First-principles data

Sc$_{3}$NiCu$_{2}$Al$_{3}$ (space group P$\bar{6}$2m) by DFT (r2SCAN) → avg. Bader vol. (Sc) 11.3 Å^3, avg. Bader vol. (Ni) 25.7 Å^3, avg. Bader vol. (Cu) 23.4 Å^3, avg. Bader vol. (Al) 13.3 Å^3
amorphous (HfO$_{2}$)$_{0.75}$(TiO$_{2}$)$_{0.16}$(SrO)$_{0.09}$ by r2SCAN+rVV10 (remark: a learned potential made the glass) → mean Born effective charge of hafnium 4.99 e, mean Born effective charge of oxygen -2.47 e, mean Born effective charge of strontium 2.71 e, mean Born effective charge of titanium 4.54 e
CdTiO3 (space group Pmc21) by r2SCANh, of the electrons alone, at long wavelengths → birefringence Δn 0.030, real part of the refractive index 2.390
MgAl2SiN4 (space group I-42m), Be on Al's site by hybrid DFT (HSE06) → (0/−) thermodynamic transition level above the valence band edge 0.90 eV, (0/−) thermodynamic transition level below the conduction band edge 3.59 eV
chalcopyrite Ga$_{0.5}$Al$_{0.5}$P by DFT (r2SCAN) → maximum phonon wavenumber 476 cm^-1, highest LO phonon frequency at Γ 476 cm^-1, average phonon frequency ⟨ω⟩ 280 cm^-1, Debye temperature θ$_{D}$ from the average phonon frequency 537 K, largest phonon band gap 24 cm^-1, zero-point vibrational energy (ZPVE) 52.1 meV/atom
Sr$_{2}$GaTaO$_{6}$ (space group I4/m), Ti incorporated on the Ta sublattice ($\mathrm{Ti_{Ta}}$), defect formation energy minimized over growth conditions by r2SCAN with HSE06 band edges → formation energy (charge 0, Fermi level at VBM) 1.30 eV, formation energy (charge -1, Fermi level at VBM) 2.19 eV, formation energy (charge -2, Fermi level at VBM) 7.23 eV
alpha-NaVO$_{3}$ (space group C2/c) by vdW-DF3-opt2 → calculated bandgap 3.16 eV; vs observed: band gap 3.1 eV (powder, 295 K, diffuse reflectance)
YAlO$_{3}$ (space group Pnma), N incorporated on the O sublattice ($\mathrm{N_{O}}$), 8d site (0.21, 0.54, 0.71) by r2SCAN with HSE06 band edges (remark: further charges may be stable) → (3+/+) thermodynamic transition level above the valence band edge 1.38 eV, (3+/+) thermodynamic transition level below the conduction band edge 5.99 eV, (+/0) thermodynamic transition level above the valence band edge 1.45 eV, (+/0) thermodynamic transition level below the conduction band edge 5.91 eV, (0/−) thermodynamic transition level above the valence band edge 2.49 eV, (0/−) thermodynamic transition level below the conduction band edge 4.87 eV
Mn(SCN)$_{2}$ (space group C2/m) by r2SCAN+rVV10 → mean phonon frequency ⟨ω⟩ for Mn atoms 150 cm^-1, mean phonon frequency ⟨ω⟩ for C atoms 752 cm^-1, mean phonon frequency ⟨ω⟩ for N atoms 562 cm^-1, mean phonon frequency ⟨ω⟩ for S atoms 251 cm^-1
MgSnSb2 (space group I-42d), Sb on Sn's site by hybrid DFT (HSE06) → (+/0) thermodynamic transition level above the valence band edge 0.84 eV, (+/0) thermodynamic transition level below the conduction band edge 0.18 eV
GaAl$_{3}$N$_{4}$ (space group P$\bar{4}$3m) by hybrid DFT (HSE06) → optical dielectric constant 4.43, real part of the refractive index 2.10, birefringence Δn 0.000, sub-gap reflectivity R 0.127, optical polarizability 10.9 Å³ per formula unit
Zn$_{2}$WO$_{4}$ (space group C2/c), native O interstitial ($\mathrm{O_{i}}$), defect formation energy minimized over growth conditions by r2SCAN with HSE06 band edges (remark: further charges may be stable) → formation energy (charge 0, Fermi level at VBM) 0.27 eV, formation energy (charge -2, Fermi level at VBM) 4.14 eV
Cu$_{3}$AsSe$_{2}$S$_{2}$ (space group C2) by DFT (r2SCAN) → CIE L* 63, colour parameter a* 1, colour coordinate b* -5, C*$_{ab}$ 5
C6H8AuN3 (space group C2/m, no. 12) by r2SCAN+rVV10 → band gap pressure coefficient -341 meV/GPa, calculated bandgap volume deformation potential α$_{V}$ 4.77 eV, calculated hydrostatic deformation potential of the lowest direct gap (dE/d ln V) 4.77 eV, bulk modulus 14.0 GPa
YIr3B4 (space group P63/m) by DFT (r2SCAN) → formation energy from the elements -0.55 eV per atom
Rh$_{2}$AgB (space group P$\bar{3}$m1) by DFT (r2SCAN) → plasma frequency 5.81 eV, root-mean-square Fermi velocity 6.20 ×10⁵ m/s, resistivity–mean free path product (ρλ) 9.56 ×10⁻¹⁶ Ω m², minimum unscreened plasma frequency 5.70 eV, largest principal plasma frequency 6.03 eV, resistivity scaling figure of merit ρλ for the best axis 9.14 ×10⁻¹⁶ Ω m²